Computed values

At the DFT (PBEsol) level, Na6Zn5Mo11N22 (P3m1) (wavelength: 633, thickness: 10) shows a minimum ħω_p over polarizations of 0.01 eV, an ω_p,mid/ω_p,max (principal values) of 1, an optical reflectivity at a wavelength of 633 nm of 34 %, a −ε_1/ε_2 at 633 nm of 0.00, a L* of 66 and a colour coordinate a* of 1.
At the EAM (force field) level, Fe5Al2 (R-3m) shows a wavenumber of the lowest-lying optical phonon at the Brillouin zone centre (negative if imaginary) of 155.9 1/cm.
According to AM05, cubic Nb3Ru (Fm-3m) (at 5 GPa) has a density of states within about 0.2 eV of the Fermi energy of 0.529 states/eV per atom and a Fermi-surface average of v_F of 5.679 10⁵ m/s.
According to r2SCAN meta-GGA, orthorhombic LaRhSn2 (Cmcm) has an elastic tensor component C11 of 143 GPa, an elastic tensor component C12 of 63.2 GPa, an elastic tensor component C13 of 50.9 GPa, an elastic tensor component C22 of 150 GPa, an elastic tensor component C23 of 56.5 GPa and an elastic tensor component C33 of 189 GPa.
At the r2SCAN meta-GGA level, the 99Ru Mössbauer spectrum of HfRuGa (P-62m) shows an isomer shift at Ru nuclei with respect to a metallic Ru absorber of -0.29 mm/s, a Mössbauer quadrupole coupling of ruthenium of 0.59 mm/s, an EFG tensor eigenvalue V_zz for Ru of 7.55 ×10²¹ V/m² and a ruthenium electric field gradient (EFG) asymmetry parameter of 0.07.
According to r2SCAN+U, double perovskite Ca2FeOsO6 has a shear modulus μ of 84.8 GPa, a modulus of elasticity of 220 GPa, a Poisson's ratio ν of 0.30, a density ρ of 6.16 g/cm^3, a bulk modulus of 180 GPa and a universal elastic anisotropy (A_U) of 0.08.
According to r2SCAN+rVV10, rhombohedral Sn4SbP2 (R-3m) has an elastic tensor component C11 of 103 GPa, an elastic tensor component C12 of 38.1 GPa, an elastic tensor component C13 of 34.7 GPa, an elastic tensor component C33 of 86.3 GPa, an elastic tensor component C44 of 41.0 GPa and an elastic tensor component C14 of 9.3 GPa.
At the vdW-DF3-opt2 level, alpha-BiB3O6 (C2) shows an enthalpy of formation of -2.3 eV/atom.
At the r2SCAN+rVV10 with HSE06 band edges level, a Mg-on-Si antisite (MgSi) in tetragonal Cu2MgSiTe4 (I-42m) (in the growth that favours it most) shows an E_f(q = 0, E_F = E_VBM) of 1.94 eV, an E_f(q = -1, E_F = E_VBM) of 2.06 eV and an E_f(q = -2, E_F = E_VBM) of 2.49 eV.
According to r2SCAN+rVV10, rhombohedral CdInSbTe (R3m) (at 300 K) has a cubic force at classical thermal amplitudes (% of harmonic) of 21, a four-phonon percentage of the total scattering rate of heat-carrying phonons of 26 and a coherence contribution to lattice thermal conductivity in percent of 1.
At the r2SCAN+U level, orthorhombic Y2FeSbO7 (Imma) shows a size of the spin moment per iron atom with spin-orbit interaction included of 4.01 μB.
At the r2SCAN+rVV10 level, Ba3Au2Zn2As4 (P-3m1) shows a shear modulus μ of 34.3 GPa, a modulus of elasticity of 86.6 GPa, a Poisson's ratio ν of 0.26, a density ρ of 7.22 g/cm^3, a bulk modulus of 59.8 GPa and a universal elastic anisotropy (A_U) of 0.13.
According to rVV10, triclinic C3H3N7S3 (P-1) (at 3 GPa) (remark: doubtful: the cell isn't fully relaxed) has a harmonic average of the effective mass of holes over crystal directions of 2.174 m_e.
At the r2SCAN meta-GGA level, hexagonal GaAl2C (P63/mmc) shows a density ρ of 4.22 g/cm^3, a decomposition energy (negative if stable) of 80 meV atom⁻¹, a cohesive energy of 4.46 eV/atom and a D(E_F) of 0.15 per eV per atom.
At the r2SCAN+rVV10 with HSE06 band edges level, hexagonal CaTa4O11(11-20) on a monoclinic V2Se9(110) substrate shows a ΔE_v (CaTa4O11 relative to V2Se9) of -1.91 eV and a ΔE_c (CaTa4O11 relative to V2Se9) of 1.51 eV.
According to DFT (PBEsol), rhombohedral Mg3Hg2Te5 (R3m) has a calculated lowest direct band-gap energy E_dir of 0.416 eV.
According to r2SCAN + spin-orbit coupling, p-type conduction in orthorhombic cesium guanidinate (Pnma) has a largest ratio of power factor to scattering time at room temperature of 9.2 ×10¹⁰ W/(m K² s), a largest ratio of power factor to scattering time at 600 K of 16 ×10¹⁰ W/(m K² s) and a largest ratio of power factor to scattering time at 900 K of 18 ×10¹⁰ W/(m K² s).
At the r2SCAN meta-GGA level, tetragonal BaCe2CoS5 (I4/mcm) (at 300 K) shows a median free path ℓ of the phonons that carry heat of 13 nm, a median v_g of heat-carrying phonons of 2.3 km s⁻¹ and a median phonon lifetime (heat-carrying modes) of 5.7 ps.
According to RPBE, cubic lanthanum dihydride has an average volume per atom of 15 Å3/atom. In experiments on it, the volume is 15.17 Å³/atom (diffraction).
According to HSE06 hybrid DFT, CuZn3Te4 (P-43m) (-2% biaxial strain in the (110) plane) has a strain energy per atom of 5.111 meV atom⁻¹ and a mean in-plane normal stress in the tension-positive convention of -1.518 GPa.
At the r2SCAN with the coupling to phonons level, YZr4N4 (I4/m) shows a Sommerfeld coefficient γ (r2SCAN, SOC-corrected where applicable) of 10.57 mJ/(mol K²).
According to r2SCAN+rVV10, monoclinic Ba3LaY2Te6 (C2/m) has an elastic tensor component C44 of 41.6 GPa, an elastic tensor component C55 of 41.3 GPa, an elastic tensor component C66 of 27.6 GPa, an elastic tensor component C15 of -18.8 GPa, an elastic tensor component C25 of 19.0 GPa and an elastic tensor component C35 of 0.2 GPa.
According to r2SCAN meta-GGA, a neutral vacancy on the Y sublattice (VY) (next to 3 Si and 3 Te) in triclinic Y6Si2AsTe3 (P-1) (36-atom cell, from the pure elements) has a formation enthalpy of 4.5 eV.
At the r2SCAN meta-GGA level, the (110) facet of orthorhombic Ag3(NO3)2(N3) (Cmc21) (top layer Ag, then O) shows a Δz of surface Ag (positive away from the slab center) of -0.51 Å.
According to r2SCAN meta-GGA, epsilon-iron monosilicide (no spin) has a calculated smallest valence-to-conduction band separation at the same k-point of 0.34 eV. In the lab, FeSi (cubic FeSi (B20), P213) shows a smallest direct gap of 0.07 eV (single crystal, 7 K, spectroscopic ellipsometry).
According to TM, triclinic Li2AlGaSSe3 (P1) has a calculated band gap of 3.0 eV.
At the HSE06 hybrid DFT level, triclinic RbTiBr3 (P-1) shows a magnitude of the largest Ti magnetic moment within atomic spheres of 1.55 μB.
According to HSE06+D3, a sheet of As2S2Se (P21/c) (1 layer) has a surface ionization potential (IP) of 6.2 eV.
According to r2SCAN meta-GGA, tetragonal In2Ga2BAs5 (I-4m2) has an enthalpy of formation of -0.2 eV/atom.
According to r2SCAN meta-GGA, orthorhombic Ca5Ag6In (Immm) has an abs. cross section per particle volume (small sphere in water, 400–700 nm) of 37 μm²/μm³ and an abs. cross section per particle volume (small sphere in water, 700–1350 nm) of 3.8 μm²/μm³.
According to HSE06 hybrid DFT, tetragonal Hg2SnSiP4 (I-4) has a calculated band gap of 1.2 eV.
At the r2SCAN meta-GGA level, tetragonal TaRh8 (I4/mmm) shows a density of states at the Fermi level with spin-orbit coupling of 0.97 per eV per atom and a cohesive energy including spin-orbit coupling of 5.77 eV/atom.